DFT results

Na4Fe3AlO8 in P1, No. 1 by HSE06 → sizes of the largest moments within atomic spheres (Fe) 3.79 μB, sizes of the largest moments within atomic spheres (O) 0.15 μB
In2Ga2P3As in Amm2, neutral P-on-In antisite, 32-atom cell, from the pure elements by PET-OMat-S (machine-learned potential) → defect formation energy 2.04 eV
Cu2MgSnSe4 in I-4, Mg on Sn's site, in the growth that favours it most by r²SCAN with HSE06 band edges (remark: further charges may be stable) → formation energy with Fermi level at valence band top (charge -1) 2.29 eV, formation energy with Fermi level at valence band top (charge -2) 2.60 eV
Ba4Mn3ZrO12 in R-3m by r²SCAN+U → net moment 0.00 μB per atom
Cs2PdBr4Cl2 in I4/mmm, No. 139 by r²SCAN+rVV10 → energy above hull 3 meV/atom, cohesive energy 2.92 eV/atom, density 4.47 g/cm³
Sr2PrY2As4Br in P63/mmc, No. 194, temperature: 300 by r²SCAN+rVV10 → lattice thermal conductivity in its best direction at 300 K by the Boltzmann equation in r2SCAN 5.15 W/(m K), mean lattice thermal conductivity with one isotope of each element at 300 K by the Boltzmann equation in r2SCAN 4.05 W/(m K), share of the heat-carrying phonons' scattering that is by four-phonon collisions at 300 K by the Boltzmann equation in r2SCAN 16.0 %, free path beyond which half of the heat is carried at 300 K by the Boltzmann equation in r2SCAN 16.9 nm, lattice thermal conductivity along a at 300 K by the Boltzmann equation in r2SCAN 5.15 W/(m K), lattice thermal conductivity along b at 300 K by the Boltzmann equation in r2SCAN 5.15 W/(m K)
ordered W0.875Mo0.125Se2 (0001) in P-6m2, No. 187, terminated by 4 Se over 4 W, from the bulk band edges by r²SCAN+rVV10 → surface ionization energy 5.05 eV
terbium iron garnet (Tb3Fe5O12) by HSE06 (remark: 4f levels left out) → theoretical least direct gap 3.32 eV
Hf3PdZn2 in P4mm, No. 99 by r²SCAN → interband ε2 (0.5 eV) 32, interband ε2 (0.75 eV) 41, interband ε2 (1 eV) 32, interband ε2 (1.25 eV) 23, interband ε2 (1.5 eV) 25, interband ε2 (2 eV) 23
Sr3As14 in P21/c by HSE06 → theoretical least direct gap 1.84 eV
Na3SnSiO4(BO3) in P21/m by r²SCAN → distance to the next valence band 0.00 eV
BaCeCuSe3 in Cmcm by r²SCAN+rVV10 → nearest neighbours (Cu–Se) 2.45 Å, nearest neighbours (Ce–Se) 2.91 Å, nearest neighbours (Ba–Se) 3.25 Å
RhCo4 in R-3m, No. 166 by PBEsol → volume 11.3 Å³ per atom
alpha′-NaV2O5 by HSE06 → theoretical band gap 1.55 eV [experimental value: optical gap 0.9 eV (single crystal, 300 K, ellipsometry)]
YMg5Al9C10 in P1, No. 1 by r²SCANh → electronic permittivity 7.61, lowest optical vibration at Γ 150 cm⁻¹, highest vibration at Γ, with the longitudinal shift 820 cm⁻¹
Ti3GeCN in P-3m1, No. 164 by r²SCAN → mean Bader basin volume (Ti) 8.8 Å³, mean Bader basin volume (Ge) 21.1 Å³, mean Bader basin volume (C) 12.5 Å³, mean Bader basin volume (N) 11.6 Å³
HfSn2S6 in R-3 by HSE06+D3(BJ) → lowest optical phonon at the zone centre (negative if imaginary) 37.20 cm⁻¹
Sc4TeS2 (130) in Cmcm, No. 63, terminated by Te over Sc by r²SCAN → tensile surface stress averaged over directions 1.6 N/m
CuAu2F8 in P21/c by r²SCAN → effective density of valence states at 300 K 5.1e+20 per cm³, distance to the next valence band of its spin 0.00 eV, distance to the valence top of the other spin 0.62 eV
Tl2CuCl2Br2 in I4/mmm, -1% biaxial strain in the (110) plane by r²SCAN → density of states within about 0.2 eV of the Fermi level 0.486 states/eV per atom, energy relative to the unstrained cell 1.165 meV/atom, mean in-plane stress, positive in tension -0.605 GPa
TiPtSTe3 in Pm, No. 6 by HSE12s → theoretical band gap 0.00 eV
Sc4Zn2GaAl in R-3m, No. 166 by r²SCAN → reflectance (450 nm) 52 %, reflectance (550 nm) 55 %, reflectance (633 nm) 58 %, reflectance (650 nm) 58 %
BaNi(SeO4)2 in R-3, No. 148 by HSE06 → electronic permittivity 3.10, refractive index 1.76, birefringence 0.052, reflectance below the gap 0.076, electronic polarisability 16.1 Å³ per formula unit
CdC4N2H4Cl2 in C2/m, No. 12, C vacancy (VC) by DD-RSH-CAM → transition level above valence band (+2/+1) 1.15 eV, transition level below conduction band (+2/+1) 4.58 eV, transition level above valence band (+1/0) 2.97 eV, transition level below conduction band (+1/0) 2.76 eV, transition level above valence band (0/-1) 4.39 eV, transition level below conduction band (0/-1) 1.34 eV
Y3MgAu4 in R-3m, No. 166 by r²SCAN → bulk modulus 87 GPa
C2H10Co2F4N2O6P2 in C2/c, No. 15 by r²SCAN+rVV10 → energy of formation -1.34 eV per atom
SrLaGaO4 in I4mm, No. 107, interstitial H (H_i), in the growth that favours it most by r²SCAN with HSE06 band edges → formation energy with Fermi level in mid gap 0.76 eV
Sn3As4 in P-43m, No. 215, at 2 GPa by GW (G0W0@PBEsol) → theoretical smallest direct gap 0.994 eV
MgNi2O4 in Cmcm, No. 63 by r²SCAN → density of states within about 0.4 eV of the Fermi level 0.220 states/eV per atom, spin polarisation near the Fermi level 97.31 %, largest spin moment on one atom 0.944 μB
Mo2Ru3Co2 in P3m1, Ni substituting for Co (site 4 of 4), 25% Ni by HSE06 → density of states within about 0.4 eV of the Fermi level 0.645 states/eV per atom, spin polarisation near the Fermi level -13.15 %, net spin moment of the cell 7.915 μB, largest spin moment on one atom 2.271 μB
KAuS2 in P4/mbm, No. 127 by r²SCAN → hole mass (harmonic mean over directions) 2.184 m_e, highest zone-centre vibration of the computed cell 330.6 cm⁻¹
V5O12 in P1 by HSE06 → theoretical band gap 2.19 eV